[PBEsol0] BeMg2S3 (Cc), shear strain of +1.5% between the [010] and [001] directions: theoretical band-gap energy = 4.96 eV
[r²SCAN] CuGe2RhY (I-4m2): theoretical band-gap energy = 0.00 eV
[HSE06] HfFe6Ge4Si2 (P6/mmm): theoretical band-gap energy = 0.00 eV
[M06-2X] rhombohedral Ca3SiO5 (R3m): theoretical band-gap energy = 7.07 eV
[PBEsol] Co4Pd4PtRu4 (I4/m), on the lattice of Co4Pd4PtNi4: theoretical band-gap energy = 0.00 eV
[DD-r2SCANH with spin-orbit coupling] CaRbSb (P4/nmm): theoretical band-gap energy = 2.73 eV
[HSE06] LiCaNp2O8 (C2/m): theoretical band-gap energy = 2.28 eV
[r2SCAN+U] Ba4Mn4MoO28P7 (P1): theoretical band-gap energy = 2.19 eV
[HSE12s] C2Hf3N (P-3m1): theoretical band-gap energy = 0.00 eV
[HSE06] O36OsW11 (P4mm): theoretical band-gap energy = 0.42 eV
[PBEsol] alpha-SSn, -2.4% isotropic strain within the (010) plane (remark: doubtful: it relaxed to a cell whose proportions differ from the given one's by over 8%): theoretical band-gap energy = 0.56 eV; vs expt.: unstrained SSn (Pnma): band gap = 1.01 eV (powder, diffuse reflectance spectroscopy)
[HSE12s] Fe2Si3Ti (Cmmm): theoretical band-gap energy = 0.00 eV
[r²SCAN] Sc4Y5 (P63/mcm): theoretical band-gap energy = 0.00 eV
[HSE06] BaCdGeSe4 (Ama2): theoretical band-gap energy = 2.50 eV; vs expt.: BaCdGeSe4 (orthorhombic): band gap = 1.77 eV
[GW (G0W0 from r2SCAN)] CaSO4·2H2O gypsum: theoretical band-gap energy = 9.66 eV
[HSE06] Se4Y6Zn (Cmcm): theoretical band-gap energy = 0.00 eV